DFT results

LaYSbBi (space group R3m), +2% uniaxial strain along [11-20], other dimensions held by r2SCAN+D3(BJ)-ATM+SOC => density of states within about 0.2 eV of the Fermi level 0.133 states/eV per atom
Ba1 Ni2 Si2 (space group C2/m) by r²SCAN => calculated band gap 0.0 eV
ordered CoRuGe₀.₅Si₀.₅ (space group P4mm), lattice fixed to that of Co₂Ni₂GeSi by SevenNet-l3i5 (machine-learned potential) => elastic constant C11 199.7 GPa, elastic constant C12 298.2 GPa, elastic constant C13 310.4 GPa, elastic constant C33 534.6 GPa, elastic constant C44 -270.1 GPa
orthorhombic GdAlO₃(110)/hexagonal BN(0001) heterostructure by r2SCAN+rVV10 with HSE06 band edges (remark: 4f levels left out) => valence offset (film less substrate) 0.213 eV, conduction offset (film less substrate) 1.53 eV
Ag2 As1 Rb1 S4 (space group I4̄2m) by r2SCAN+rVV10 => field gradient Vzz (Rb) 0.45 ×10²¹ V/m², field gradient's asymmetry (Rb) 0.00, quadrupole coupling size (Rb) 1.47 MHz, highest NQR line (Rb) 0.734 MHz, field gradient Vzz (Ag) 8.74 ×10²¹ V/m², field gradient's asymmetry (Ag) 0.00
amorphous Si91Mg9 oxide by r²SCAN (remark: a learned potential made the glass) => formation energy -2.875 eV/atom
Cl1 I2 (space group C2) by r2SCAN+rVV10 => formation energy -0.2 eV per atom
B2 nickel monosilicide (space group Pm3̄m) by r²SCAN => calculated band gap 0.0 eV [measured: NiSi (Pnma): band gap 0 eV (a metal, no gap)]
Rb3DyV2O8 (space group P-3m1) by r2SCAN shifted to the HSE06 gap => refractive index at long wavelengths 1.82, electronic permittivity 3.32, refractive index at 589 nm 1.86, birefringence at long wavelengths 0.049, birefringence at 589 nm 0.052, Abbe number 30
Mg3Pd2Au2 (space group C2/m) by r²SCAN => volume 17 Å³ per atom
I-Cu2WS4 (space group I-42m), W on S's site by HSE06 => transition level below conduction band (-1/-2) 0.02 eV
Ir1 Mg1 Sr2 (space group R3m) by r2SCAN+rVV10 => width of hyperbolic range 0.00 eV, mean interband ε2 from 800 to 2500 nm 19
Ge1 O6 Si2 (space group C2) by HSE06 => calculated least direct gap 6.98 eV
orthorhombic LaTiO3 (space group Pnma), (100) surface, 8.4 Å film by HISS => calculated band gap 0.0 eV [measured: bulk LaTiO3 (Pnma): band gap 0.2 eV (300 K, optical conductivity)]
In1 N3 Zr2 (space group P2₁/m) by r²SCAN => density 5.97 g/cm³, cohesive energy 6.00 eV/atom
ordered Hf₀.₈Zr₀.₂Se₁.₆Te₀.₄ (space group P3m1) by r2SCAN+rVV10 => formation energy -1.4 eV per atom
Cl3 F1 Pb2 (space group C2/m) by r2SCAN shifted to the HSE06 gap + SOC => refractive index at long wavelengths 2.03, electronic permittivity 4.13, refractive index at 589 nm 2.11, birefringence at long wavelengths 0.023, birefringence at 589 nm 0.024, Abbe number 19
ScNiAs (space group F-43m), (100) surface, no spin by r²SCAN => work function 3.4 eV
Ag2 Mo3 O12 Zn2 (space group P1) by r²SCAN => electron mass (at 2° from [101]) 2.3 m_e, electron mass (at 28° from [10−1]) 6.1 m_e, electron mass (at 19° from the normal to the ac plane) 20 m_e
Sc2SbTe (space group P63/mmc) by r2SCAN+rVV10 => rms displacement along one axis at 0 K (Sc) 0.049 Å, rms displacement along one axis at 0 K (Sb) 0.037 Å, rms displacement along one axis at 0 K (Te) 0.037 Å
Mg1 Sc4 Y1 (space group P4/mmm), (110) face, slab thickness = 9.4 Å by HSE03 => work function 2.9 eV
Ba3 Mg2 O12 Sr1 Te2 (space group R3m) by r²SCAN => strongest infrared line 643 cm-1, strongest infrared line's intensity 2497 km/mol, total infrared intensity 13277 km/mol, highest polar longitudinal frequency 747 cm-1
Ca2 Ga1 Ir2 Mg3 (space group Cm) by r²SCAN => interband ε2 (3 eV) 9.5, interband ε2 (5 eV) 4.2
Nb4 Si4 Ta1 Ti1 (space group P4/m), (001) biaxial strain, ε∥ = +1%, ε⊥ = 0 by SOGGA => density of states within about 0.2 eV of the Fermi level 0.569 states/eV per atom, energy relative to the unstrained cell 4.204 meV/atom, mean in-plane stress, positive in tension 4.785 GPa